DFT results

## Bi$_{3}$Al$_{3}$Y$_{10}$ (P-62m, #189)
DFT-r2SCAN results
electron count per formula unit in the interstitial region: 0.23

## C$_{5}$H$_{7}$N$_{3}$O$_{2}$ (P-1, #2)
r²SCAN+rVV10 results
volume: 8.7 Å³ per atom
expt.: volume 9.54 Å³/atom (293 K, diffraction)

## Sn$_{5}$Ni$_{2}$La$_{4}$ (C2/m, #12)
DFT-r2SCAN results
450 nm reflectance: 46 %
550 nm reflectance: 47 %
633 nm reflectance: 51 %
650 nm reflectance: 51 %

## WZnO$_{3}$F$_{2}$ (Cmcm, #63), O$_\text{F}$, growth conditions most conducive to defect formation
r²SCAN with HSE06 band edges results
ΔE$_{f}$(q = +1) with the Fermi energy at the VBM: 0.91 eV
ΔE$_{f}$(q = 0) with the Fermi energy at the VBM: 1.87 eV
ΔE$_{f}$(q = -1) with the Fermi energy at the VBM: 3.77 eV

## HfCoNi4 (F-43m)
HSEsol results
DOS near E$_{F}$ (about ±0.4 eV): 0.372 states/eV per atom
spin polarisation of the electronic states near the Fermi level: -27.11 %
maximum local spin moment: 1.898 μB

## ScBi$_{2}$TiO$_{6}$ (R3, #146)
DFT-PBEsol results
volume: 12.7 Å³ per atom

## Na6Au7Cd16 (Fm-3m)
DFT-r2SCAN results
volume-normalized absorption cross section of a small nanosphere in water (400–700 nm): 14 μm²/μm³
volume-normalized absorption cross section of a small nanosphere in water (700–1350 nm): 3.5 μm²/μm³

## Rh on a HfSiO$_{4}$ substrate
DFT-r2SCAN results
remark: a learned potential made the glass; this method failed a lab check: effective work function on HfO₂
WF_eff: 5.09 eV